Q: What does r2SCAN give for Ca2Fe2TaN5 in No. 36?
A: The formation energy is -0.91 eV per atom.

Task: estimate the r2SCAN result for the (11-20) surface plane of Co4ZnSi3 in No. 146 (outermost layer Si, subsurface CoSi).
Answer: work function 5.21 eV

Task: estimate the r²SCAN+rVV10 with HSE06 band edges result for a substitutional Al impurity at the Zn site (Al_Zn) in CdZnSe2 in No. 122 (growth conditions giving the lowest defect formation energy).
Answer: formation energy with Fermi level in mid gap -0.50 eV

Task: estimate the r2SCAN result for Rh2O3(II)-type In2O3.
Answer: electronic permittivity 4.68, ionic permittivity 8.86, refractive index 2.16, birefringence 0.018, reflectance below the gap 0.135 and electronic polarisability 8.12 Å³ per formula unit
In experiments on In2O3 (Ia-3), the refractive index is 2.043 (single crystal, at 800 nm). In experiments on In2O3 (bixbyite, Ia-3), the electronic permittivity is 4.6.

Q: What does PBEsol+DMFT give for SrNbSb2 in No. 166?
A: The calculated band gap is 0.00 eV.

Task: estimate the r2SCAN result for Ca2Ni2Zn15 in No. 166.
Answer: absorption of a small sphere in water (400 to 700 nm) 15 μm²/μm³ and absorption of a small sphere in water (700 to 1350 nm) 3.4 μm²/μm³

Q: What does PET-OMat-S (machine-learned potential) give for β-ZnMoO4 (biaxially strained by -1.5% in the (100) plane) (remark: without LO-TO splitting)?
A: The highest zone-center phonon frequency is 805 cm⁻¹.
As measured, unstrained ZnMoO4 (P2/c) has a highest zone-centre phonon of 878 cm⁻¹ (powder, FT-Raman).

Task: estimate the BEEF-vdW result for the (101) surface plane of ZrCo2Ni4 in No. 139 (3.7 Å thick) (remark: doubtful: it includes the strain energy of another functional's geometry).
Answer: surface energy 2.20 J/m²

Q: What does r2SCAN give for wolframite-type MgWO4 in P2/c?
A: The thermal expansion at 300 K (a) is 8.5 ppm/K, the thermal expansion at 300 K (b) is 7.4 ppm/K and the thermal expansion at 300 K (c) is 6.6 ppm/K.
Experiment gives it a linear thermal expansion coefficient of 8.26 10⁻⁶/K (along b, 303 to 873 K, high-temperature powder XRD).

Task: estimate the r²SCAN+rVV10 result for Cr3C2(001) [Pnma]/Rh2P(100) [Fm-3m].
Answer: work of separation 5.33 J/m², shortest distance across 2.18 Å and contact potential 0.08 eV

Q: What does HSE06 give for the (201) surface plane of Ag3VSe2S2 in No. 35 (outermost layer Se, subsurface Se and 3 Ag, from the bulk band edges)?
A: The surface electron affinity is 4.70 eV.

Task: estimate the r²SCAN + spin-orbit coupling result for hole transport in NaLa(SO4)2 in No. 2 (remark: The holes are so heavy that they may hop rather than move in bands, which the calculation assumes).
Answer: highest power factor over relaxation time (300 K) 7.9 ×10¹⁰ W/(m K² s), highest power factor over relaxation time (600 K) 8.7 ×10¹⁰ W/(m K² s) and highest power factor over relaxation time (900 K) 8.4 ×10¹⁰ W/(m K² s)

Q: What does r2SCAN give for Ca5Sn2P6 in No. 55?
A: The field gradient Vzz (Sn) is -3.87 ×10²¹ V/m² and the field gradient's asymmetry (Sn) is 0.72.

Task: estimate the r2SCAN result for Pt12AgZn3 in No. 123.
Answer: mean interband ε2 from 800 to 2500 nm 53

Task: estimate the r2SCAN result for RhPt6Au in No. 12.
Answer: field gradient Vzz (Rh) -0.76 ×10²¹ V/m²

Task: estimate the r2SCAN result for the (001) surface of NaGaCr2O8 in C2/m (ending in half a plane of Na over O).
Answer: outer atoms move out from slab middle (Na) -0.21 Å

Q: What does r2SCAN give for CsGa3 in No. 119?
A: The rms displacement along one axis at 0 K (Cs) is 0.045 Å and the rms displacement along one axis at 0 K (Ga) is 0.047 Å.

Q: What does r²SCAN+rVV10 give for 2H-NbSe2 in P63/mmc?
A: The zero point swelling is 0.29 % of volume, the volume at 300 K is 22.81 Å³/atom, the density at 300 K is 6.09 g/cm³, the static bulk modulus is 36 GPa, the bulk modulus at 0 K is 35 GPa and the bulk modulus at 300 K is 33 GPa.
Experimentally, NbSe2 (P63/mmc) has a volume of 21.44 Å³/atom (diffraction), a density of 6.3 g/cm³ (2H) and a bulk modulus of 41 GPa.

Q: What does r²SCAN + spin-orbit coupling give for sylvanite AgAuTe4 (remark: The undoped crystal's own electrons and holes change the coefficient by 10 μV/K or more up to 10²⁰ per cm³ at 300 K, up to 10²⁰ at 600 K and up to 10²⁰ at 900 K, and the second set's often at heavier doping and lower temperature too. Those values, of which some even have their sign reversed, hang on the overlap, and on giving electrons and holes the same relaxation time. r2SCAN can close a real gap. HSE06 gives these bands a gap of 0.05 eV)?
A: The undoped conductivity over relaxation time (best conducting, 300 K) is 8.5 ×10¹⁸ per Ω m s, the undoped conductivity over relaxation time (best conducting, 600 K) is 14 ×10¹⁸ per Ω m s, the undoped conductivity over relaxation time (best conducting, 900 K) is 23 ×10¹⁸ per Ω m s, the undoped conductivity over relaxation time (second, 300 K) is 7.9 ×10¹⁸ per Ω m s, the undoped conductivity over relaxation time (second, 600 K) is 12 ×10¹⁸ per Ω m s and the undoped conductivity over relaxation time (second, 900 K) is 18 ×10¹⁸ per Ω m s.

Q: What does HSE06 give for KAlF4 in No. 11?
A: The electronic permittivity is 1.86, the refractive index is 1.36, the birefringence is 0.011, the reflectance below the gap is 0.024 and the electronic polarisability is 4.34 Å³ per formula unit.

Task: estimate the HSE06 result for Zn2InPS2 in No. 36.
Answer: calculated band gap 2.54 eV

Task: estimate the r²SCAN+U result for Sr2NbWO6 in No. 225.
Answer: energy above hull 69 meV/atom and density 6.88 g/cm³

Q: What does r2SCAN give for Cr2NiIr2 in No. 12?
A: The nearest neighbours (Cr–Ir) is 2.55 Å and the nearest neighbours (Ni–Ir) is 2.60 Å.

Task: estimate the HSE06 result for CuFe2O4H in R-3m.
Answer: calculated band gap 1.97 eV